DFT results

We ran r2SCAN, harmonic on YPb (Cmcm) and found that its ratio of the lowest phonon gap's upper edge to its lower (1 if there is no gap) by r2SCAN is 1.17, its zero-point energy by r2SCAN is 18.8 meV per atom and its vibrational entropy at 298 K by r2SCAN is 91.0 J/(mol K). When rock-salt SrSe (Fm-3m) is calculated with PET-OMAD-S (machine-learned potential), the mean linear thermal expansion coefficient at 300 K is 18.08 10⁻⁶/K, the mean Grüneisen parameter at 300 K is 1.674, the heat capacity at constant pressure at 300 K is 49.86 J/(mol K) and the entropy at 298.15 K is 82.28 J/(mol K). When AlB2-type VB2 (at 5 gigapascals) is calculated with PET-OMAD-S (machine-learned potential), the lowest optical phonon at the zone centre (negative if imaginary) is 473.2 cm⁻¹, the mean linear thermal expansion coefficient at 300 K is 4.299 10⁻⁶/K, the thermal expansion coefficient across the c axis at 300 K is 4.591 10⁻⁶/K, the thermal expansion coefficient along the c axis at 300 K is 3.713 10⁻⁶/K, the mean Grüneisen parameter at 300 K is 1.105 and the heat capacity at constant pressure at 300 K is 44.70 J/(mol K). As measured, VB2 (AlB2 type, P6/mmm) at ambient pressure has a heat capacity of 46.98 J/(mol K). As measured, VB2 (P6/mmm) at ambient pressure has a linear thermal expansion coefficient of 7.6 10⁻⁶/K, a linear thermal expansion coefficient of 4.7 10⁻⁶/K (in the basal plane, 300 K, high-temperature X-ray powder diffraction) and a linear thermal expansion coefficient of 7.6 10⁻⁶/K (300 to 1300 K). When ThSn2 (Cmcm, no. 63) (element: Sn) is calculated with PBEsol, harmonic, the ratio of the lowest phonon gap's upper edge to its lower (1 if there is no gap) by PBEsol is 1, the zero-point energy by PBEsol is 19.0 meV per atom, the vibrational entropy at 298 K by PBEsol is 132.9 J/(mol K), the mean frequency of Sn's vibrations by PBEsol is 106 cm⁻¹, the mean force constant of Sn by PBEsol is 86 N/m and the root-mean-square displacement of Sn along one axis at 0 K by PBEsol is 0.0388 Å. When MgSnF6 (R-3, no. 148) is calculated with a learned potential, quasi-harmonic to first order, at constant pressure, on a structure that the potential relaxed and DFT didn't, the heat capacity at constant pressure at 300 K by a learned potential is 164.0 J/(mol K). When Cs6HgBiF2 (Fm-3m, no. 225) is calculated with PBEsol, quasi-harmonic to first order, at constant pressure, the heat capacity at constant pressure at 300 K by PBEsol is 266 J/(mol K). We ran PET-OMAD-S (machine-learned potential) on ScAu4 (I4/m) and found that its lowest optical phonon at the zone centre (negative if imaginary) is 73.56 cm⁻¹, its mean linear thermal expansion coefficient at 300 K is 15.89 10⁻⁶/K, its mean Grüneisen parameter at 300 K is 2.892, its heat capacity at constant pressure at 300 K is 125.90 J/(mol K) and its entropy at 298.15 K is 213.25 J/(mol K). When TaPd2 (Immm, no. 71) is calculated with PBEsol, the lowest optical phonon at the zone centre (negative if imaginary) is 121.5 cm⁻¹, the mean linear thermal expansion coefficient at 300 K is 8.527 10⁻⁶/K, the mean Grüneisen parameter at 300 K is 2.247, the heat capacity at constant pressure at 300 K is 74.22 J/(mol K) and the entropy at 298.15 K is 108.57 J/(mol K). When ordered ZnSe0.75S0.25 (P-43m, no. 215) is calculated with PET-OMAD-S (machine-learned potential), the mean linear thermal expansion coefficient at 300 K is 7.443 10⁻⁶/K, the mean Grüneisen parameter at 300 K is 0.806, the heat capacity at constant pressure at 300 K is 47.06 J/(mol K) and the entropy at 298.15 K is 69.30 J/(mol K). We ran PET-OMAD-S (machine-learned potential) on wurtzite BeO (P63mc, no. 186) (at 6 gigapascals) and found that its entropy at 298.15 K is 14.200 J/(mol K). In the lab, BeO (P63mc) at ambient pressure shows a standard entropy of 13.8 J/(mol K) (298 K). When Th2CN (I41/amd) is calculated with PBEsol, quasi-harmonic to first order, at constant pressure, with the electrons' part, if any, the heat capacity at constant pressure at 300 K by PBEsol is 92.4 J/(mol K). We ran a learned potential, harmonic, on a structure that the potential relaxed and DFT didn't on KNiSnO4 (C2, no. 5) and found that its ratio of the lowest phonon gap's upper edge to its lower (1 if there is no gap) by a learned potential is 1.05, its zero-point energy by a learned potential is 66.4 meV per atom and its vibrational entropy at 298 K by a learned potential is 134.4 J/(mol K). We ran r2SCAN, harmonic, at constant volume on CsIrS2 (P63/mmc, no. 194) and found that its harmonic heat capacity at 298 K by r2SCAN is 90.4 J/(mol K). When Zr3C2 (Fddd, no. 70) is calculated with PBEsol, quasi-harmonic to first order, at constant pressure, with the electrons' part, if any, the heat capacity at constant pressure at 300 K by PBEsol is 100.5 J/(mol K). When Na3VO4 (Pnma) is calculated with a learned potential, harmonic, at constant volume, on a structure that the potential relaxed and DFT didn't, the harmonic heat capacity at 298 K by a learned potential is 158.4 J/(mol K). In experiments on Na3VO4 (phase not stated), the heat capacity is 164.6 J/(mol K) (295.99 K). When Nb3GaC2 (R3m, no. 160) is calculated with PBEsol, harmonic, the ratio of the lowest phonon gap's upper edge to its lower (1 if there is no gap) by PBEsol is 1.9, the zero-point energy by PBEsol is 62.9 meV per atom and the vibrational entropy at 298 K by PBEsol is 125.4 J/(mol K). When LiPt2Cu (R-3m, no. 166) is calculated with r2SCAN, harmonic, the ratio of the lowest phonon gap's upper edge to its lower (1 if there is no gap) by r2SCAN is 1.1, the zero-point energy by r2SCAN is 34.7 meV per atom and the vibrational entropy at 298 K by r2SCAN is 132.0 J/(mol K). We ran a learned potential, harmonic, at constant volume, on a structure that the potential relaxed and DFT didn't on Rb2GeBr6 (Fm-3m, no. 225) and found that its harmonic heat capacity at 298 K by a learned potential is 217.8 J/(mol K). When LiVPO4 (P4122, no. 91) is calculated with a learned potential, quasi-harmonic to first order, at constant pressure, on a structure that the potential relaxed and DFT didn't, the heat capacity at constant pressure at 300 K by a learned potential is 116.2 J/(mol K). We ran PBE on LiF (at 20 gigapascals) and found that its mean linear thermal expansion coefficient at 300 K is 13.69 10⁻⁶/K, its mean Grüneisen parameter at 300 K is 1.359, its heat capacity at constant pressure at 300 K is 36.68 J/(mol K) and its entropy at 298.15 K is 26.20 J/(mol K). In experiments on LiF (Fm-3m) at ambient pressure, the Grüneisen parameter is 1.58 (283 K), the heat capacity is 42 J/(mol K) (300 K) and the standard entropy is 35.65 J/(mol K) (298.15 K). In experiments on LiF (rock-salt, Fm-3m) at ambient pressure, the linear thermal expansion coefficient is 34.2 10⁻⁶/K (bulk value). When ZrScNi4Si4 (Cmmm, no. 65) is calculated with PBEsol, the mean linear thermal expansion coefficient at 300 K is 8.930 10⁻⁶/K, the mean Grüneisen parameter at 300 K is 1.678, the heat capacity at constant pressure at 300 K is 223.6 J/(mol K) and the entropy at 298.15 K is 242.8 J/(mol K). We ran r2SCAN, quasi-harmonic to first order, at constant pressure, with the electrons' part, if any on CoNiBeSi (P4/nmm, no. 129) and found that its heat capacity at constant pressure at 300 K by r2SCAN is 85.6 J/(mol K). When Cs2AgPdBr5 (P4/mmm, no. 123) (element: Cs) is calculated with PET-OMAD, harmonic (on a structure that the potential relaxed and DFT didn't), the ratio of the lowest phonon gap's upper edge to its lower (1 if there is no gap) by a learned potential is 1.11, the zero-point energy by a learned potential is 15.7 meV per atom, the vibrational entropy at 298 K by a learned potential is 478.8 J/(mol K), the harmonic heat capacity at 298 K by a learned potential is 219.6 J/(mol K), the mean frequency of Cs's vibrations by a learned potential is 47 cm⁻¹ and the root-mean-square displacement of Cs along one axis at 298 K by a learned potential is 0.188 Å. We ran a learned potential, harmonic, at constant volume, on a structure that the potential relaxed and DFT didn't on Ti3N4 (C2/m, no. 12) and found that its harmonic heat capacity at 298 K by a learned potential is 122.5 J/(mol K).